CaLu2O4 (Fd-3m) by DFT (r2SCAN) => bulk modulus B 130 GPa, shear modulus μ 52 GPa, Young's modulus E 137 GPa
rock-salt indium nitride (Fm-3m) by DFT (LDA) => volume per atom 12.2 Å³ per atom; vs expt.: InN (P63mc): volume = 15.39 Å³/atom (diffraction)
ScInN2 (P3m1) by DFT (LDA) => volume per atom 14.5 Å³ per atom
MgMn2Co4Zn (P4/mmm) by DFT (r2SCAN) => magnetic moment per atom 1.44 μ_B/atom